At the HSEsol level, Cs$_{4}$Sb$_{2}$I$_{3}$Cl$_{9}$ [Cm, No. 8] shows a ΔE$_{f}$ of -1.36 eV per atom. At the r2SCAN meta-GGA level, Cr$_{2}$Ti$_{2}$CN$_{3}$ [P4/mmm, No. 123] shows a ΔE$_{f}$ of -1.15 eV per atom. At the r²SCAN+rVV10 level, RbCuSb$_{2}$Te$_{4}$ [R3m, No. 160] shows a ΔE$_{f}$ of -0.31 eV per atom. At the r2SCAN meta-GGA level, LaMnTl [P4/nmm] shows a ΔE$_{f}$ of -0.30 eV per atom. At the r²SCAN+rVV10 level, IrSi$_{3}$P$_{3}$ [Cm, No. 8] shows a ΔE$_{f}$ of -0.53 eV per atom. At the MACE-MPA-0 (machine-learned potential) level, an isolated sheet of GeBiSbTe4 (remark: doubtful: it includes the strain energy of another functional's geometry) shows a ΔE$_{f}$ of -0.17 eV per atom. At the SCAN level, ZrAl$_{2}$ (zirconium dialuminide) [P6/mmm, No. 191] (remark: doubtful: it includes the strain energy of another functional's geometry) shows a ΔE$_{f}$ of -0.49 eV per atom. Measurements on ZrAl2 (P63/mmc) find a formation enthalpy of -162 kJ/mol (Knudsen effusion). At the GGA-PBE level, BaRh$_{4}$O$_{8}$ [I4/m, No. 87] shows a ΔE$_{f}$ of -1.11 eV per atom. According to PET-OMat-S (machine-learned potential), NiAgCu2 [I4/mmm] has a ΔE$_{f}$ of 0.12 eV per atom. At the r²SCAN+rVV10 level, Cs$_{2}$Cu$_{4}$O$_{3}$ [C2/m, No. 12] shows a ΔE$_{f}$ of -0.85 eV per atom. At the r2SCAN meta-GGA level, Li7Ni2N3 [P6/mmm] shows a ΔE$_{f}$ of -0.42 eV per atom. At the r2SCAN meta-GGA level, Pd2AgGa [I4/mmm] shows a ΔE$_{f}$ of -0.40 eV per atom. According to RPBE, TiMoN [R3m, No. 160] has a ΔE$_{f}$ of -0.65 eV per atom. At the r²SCAN+U level, PdCrCl$_{6}$ [P2/c, No. 13] shows a ΔE$_{f}$ of -0.99 eV per atom. According to GGA-PBE, Cs$_{2}$Sc$_{2}$SnS$_{6}$ [P$\bar{3}$1m, No. 162] has a ΔE$_{f}$ of -1.38 eV per atom. According to r2SCAN meta-GGA, LaRh$_{6}$AlGe$_{3}$ [P$\bar{6}$m2, No. 187] has a ΔE$_{f}$ of -0.83 eV per atom.